Hydrogen
First ionization energy: 1312 kJ/mol

Helium
First ionization energy: 2372 kJ/mol